First-principles data

Compound & Space group & System & Functional & Remark & Result & expt. \\
\hline
Fm$\bar{3}$m Au(100) contact on Fm$\bar{3}$m NaBr(100) & - & - & r2SCAN+rVV10 with HSE06 band edges & this method failed a lab check: a barrier's change between two metals on one substrate & electron Schottky barrier 2.75 eV; hole Schottky barrier 2.58 eV & - \\
rhombohedral Ra$_3$Os$_2$O$_9$ & R$\bar{3}$m & - & HSE06 & - & maximum absolute local magnetic moment on Os (atomic-sphere integration) 0.74 μB; maximum absolute local magnetic moment on O (atomic-sphere integration) 0.19 μB & - \\
Ti4GeN3 & P63/mmc & Sn substituting for Ge, 16.7% Sn & r²SCAN & - & density of electronic states g(E) within roughly 0.4 eV on either side of the Fermi level 0.451 states/eV per atom & - \\
BeZn2PbTe4 & P-42m & - & PET-OMat-S (machine-learned potential) & without LO-TO splitting & highest optical phonon frequency at Γ 363 cm⁻¹ & - \\
hexagonal Cs$_2$Rb$_4$BiSb & P$\bar{6}$m2 & - & r2SCAN+rVV10 shifted to the HSE06 gap & - & calculated onset–gap separation (E$_{onset}$ − E$_{gap}$) 0.21 eV; optical absorption edge at 10 μm⁻¹ (direct transitions only) 1.58 eV; α at 589 nm (direct transitions only) 21 per μm; η$_{max}$ of an ideal 0.5 μm thick solar cell (direct transitions only) 7.5 % & - \\
monoclinic AgBS$_2$ & Cc & P = 4 GPa & PBEsol & - & lowest zone-center optical phonon frequency (negative if imaginary) 55.00 cm⁻¹ & - \\
monoclinic CuAgP$_4$ (100) surface & P2$_1$ & - & r²SCAN & - & surface ionization potential 4.16 eV & - \\
GdPdBi & F-43m & interstitial H & r²SCAN & may include the filling of a band & interstitial hydrogen binding energy -1.00 eV & - \\
tetragonal Sc$_9$GaAl$_2$ & P4/mmm & - & r²SCAN & - & DOS at the Fermi level 0.72 per eV per atom & - \\
CaH2P2O7 & C2/c & O vacancy, site 8f at 0.09 0.24 0.6 & DD-RSH-CAM & further charges may be stable & E(0/+2) - E$_{VBM}$ 5.17 eV; E$_{CBM}$ - E(0/+2) 5.52 eV & - \\
rhombohedral Na$_3$Mg$_3$Zr$_7$NbN$_{14}$ & R3 & - & PBEsol & - & compression modulus 176 GPa & - \\
triclinic Pb$_2$AuI$_7$ & P$\bar{1}$ & holes & HSE06 + spin-orbit coupling & - & Seebeck coefficient S at T = 900 K and doping concentration 1e+18 cm⁻³ 644 μV K⁻¹; Seebeck coefficient S at T = 900 K and doping concentration 1e+19 cm⁻³ 548 μV K⁻¹; Seebeck coefficient S at T = 900 K and doping concentration 1e+20 cm⁻³ 352 μV K⁻¹; Seebeck coefficient S at T = 900 K and doping concentration 1e+21 cm⁻³ 162 μV K⁻¹ & - \\
monoclinic AlIn$_3$Ga$_4$As$_6$Sb$_2$ & Pm & - & MGGAC & - & calculated VBM–CBM gap 0.69 eV & - \\
tetragonal MnPd$_9$In$_2$ & P4/mmm & - & r²SCAN & - & total magnetic moment per atom 0.00 Bohr magnetons per atom & - \\
monoclinic Sr$_2$Ag$_2$IrO$_6$ & C2/m & - & r²SCAN & - & EFG V$_{zz}$ (Ag) -22.0 ×10²¹ V/m²; quadrupole asymmetry parameter for silver 0.15; EFG V$_{zz}$ (Sr) 7.13 ×10²¹ V/m²; quadrupole asymmetry parameter for strontium 0.10; Sr quadrupolar coupling magnitude 52.6 MHz; max. NQR freq. (Sr) 8.75 MHz & - \\
YbCuW2O8 & P2/c & at 300 K & r²SCAN & - & ω at 50% κ$_{ph}$ accumulation (100 nm grains) 56 cm⁻¹; ω at 90% κ$_{ph}$ accumulation (100 nm grains) 276 cm⁻¹ & - \\
monoclinic germanium monophosphide & C2/m & r2SCAN+rVV10 optimized structure & evGW0 & - & calculated VBM–CBM gap 1.27 eV & band gap = 0.9 eV \\
MgCdO2 & R-3m & O vacancy & r2SCAN with HSE06 band edges & further charges may be stable & E(+1/+2) - E$_{VBM}$ 2.07 eV; E$_{CBM}$ - E(+1/+2) 0.86 eV; E(0/+1) - E$_{VBM}$ 2.29 eV; E$_{CBM}$ - E(0/+1) 0.64 eV & - \\
rhombohedral SrPdSn$_2$ & R$\bar{3}$m & - & r²SCAN & - & Pd quadrupolar coupling magnitude 49.1 MHz; max. NQR freq. (Pd) 14.7 MHz; EFG V$_{zz}$ (Sn) -0.57 ×10²¹ V/m²; quadrupole asymmetry parameter for tin 0.00 & - \\
hexagonal Mg$_2$IrAl$_3$ & P6$_3$/mmc & - & r²SCAN & - & L* 77; color coordinate a* -2; CIELAB b* (+ yellow, − blue) -5; C* (CIELAB color) 5 & - \\
trigonal ordered Mg$_{0.125}$Cd$_{0.875}$O & P3m1 & - & r2SCAN + spin-orbit coupling & The undoped crystal's own electrons and holes change the coefficient by 10 μV/K or more up to 10¹⁹ per cm³ at 600 K and up to 10²⁰ at 900 K, and the second set's often at heavier doping and lower temperature too. Those values, of which some even have their sign reversed, hang on the gap, and on giving electrons and holes the same relaxation time. r2SCAN usually makes a gap too narrow. HSE06 gives these bands a gap of 1.45 eV & number density of carriers of each sign without doping at 300 K 7.9e+14 cm⁻³; number density of carriers of each sign without doping at 600 K 3.2e+17 cm⁻³; number density of carriers of each sign without doping at 900 K 3.2e+18 cm⁻³ & - \\
Fm-3m Cu(100) on Cmcm Sr3Sn2O7(100) & - & - & r2SCAN+rVV10 & this method failed a lab check: work of separation & work of separation W$_{sep}$ 0.93 J/m² & - \\
hexagonal Ba$_3$Mn$_2$ZrO$_9$ & P6$_3$/mmc & - & r2SCAN+U & - & Ba RMS displacement per axis at 298 K 0.077 Å; Mn RMS displacement per axis at 298 K 0.054 Å; Zr RMS displacement per axis at 298 K 0.055 Å; O RMS displacement per axis at 298 K 0.078 Å & - \\
podlesnoite (BaCa$_2$(CO$_3$)$_2$F$_2$) & - & O antisite on the F site & r2SCAN with HSE06 band edges & - & zero-phonon line (ZPL) for electron capture at q = 0 4.41 eV; d$_{FC}$ (electron capture, initial charge state 0) 1.66 eV; mean phonon energy ħω for electron capture at q = 0 44 meV; lower bound on the electron–phonon coupling strength (Huang–Rhys S) for electron capture at defect charge 0 37.6; PL peak position for radiative electron capture by the 0 charge state 2.76 eV & - \\